1. PZT 75/25 (Pb₄Zr₃TiO₁₂) in No. 1, antisite Pb on the Zr sublattice, 1a (0.64, 0.69, 0.88), allowed μ_i giving the lowest defect ΔH_f: r²SCAN with HSE06 band edges charge-state -1 formation energy (E_F at the VB maximum) 3.27 eV, charge-state -2 formation energy (E_F at the VB maximum) 5.13 eV
2. Cu₂MgSiTe₄ in No. 121: HSE06 with spin–orbit coupling Seebeck coefficient at zero doping and T = 900 K 10 uV/K
3. MnRuSi in No. 8: GGA-PBEsol net magnetic moment μ 0.00 Bohr magnetons per atom
4. Mg₃ZnGa in No. 12: r2SCAN meta-GGA avg. Bader charge (Mg) 1.46 e, avg. Bader charge (Zn) -2.10 e, avg. Bader charge (Ga) -2.28 e
5. Ti₃Zn₂Ga in No. 65: PBEsol+DMFT at 600 K with a fixed double counting, paramagnetic energy gap from paramagnetic DMFT 0.0 eV, m*/m_band (DMFT) 1.47, Sommerfeld coefficient γ per formula unit from DMFT 20.8 mJ/(mol K²), DMFT local moment μ_loc (instantaneous) 1.732 Bohr magnetons, long-lived local magnetic moment (DMFT) 0.42 Bohr magnetons
6. SnTeSe4 in P2/m: HSE06 with spin–orbit coupling σ/τ (undoped, best-conducting axis, 300 K) 0.041 ×10¹⁸ per Ω m s, σ/τ (undoped, best-conducting axis, 600 K) 0.89 ×10¹⁸ per Ω m s, σ/τ (undoped, best-conducting axis, 900 K) 3.1 ×10¹⁸ per Ω m s, undoped electrical conductivity normalised by relaxation time τ (second principal axis, 300 K) 0.028 ×10¹⁸ per Ω m s, undoped electrical conductivity normalised by relaxation time τ (second principal axis, 600 K) 0.74 ×10¹⁸ per Ω m s, undoped electrical conductivity normalised by relaxation time τ (second principal axis, 900 K) 2.7 ×10¹⁸ per Ω m s
7. Tl₂InAlTe₄ in No. 5: r²SCAN+rVV10 unsigned quadrupole coupling constant (QCC) of Al 4.67 MHz, frequency of the uppermost Al NQR line 1.34 MHz
8. LiNaTa₂Se₆ in No. 38: GGA-PBEsol average electron effective mass 0.68 m₀
9. akimotoite (MgSiO3) in R-3, Mg vacancy: r²SCAN with HSE06 band edges emission FWHM at 300 K for electron capture in charge state -1 0.88 eV
10. Ba₂CeYO₆ in No. 14: r2SCAN meta-GGA V_zz(Ba) -6.75 ×10²¹ V/m², η_Q(Ba) 0.12, unsigned quadrupole coupling constant (QCC) of Ba 38.5 MHz, frequency of the uppermost Ba NQR line 19.3 MHz, V_zz(Y) -1.30 ×10²¹ V/m², η_Q(Y) 0.92
11. orthorhombic ZnGeN2 in Pna21: an optimally tuned hybrid with spin-orbit coupling theoretical E_g 3.54 eV; vs observed: band gap 3.2 eV (powder, diffuse reflectance at room temperature)
12. Na₄SnGe₂S₆ in No. 5: r2SCAN meta-GGA average volume per atom 23.2 Å3/atom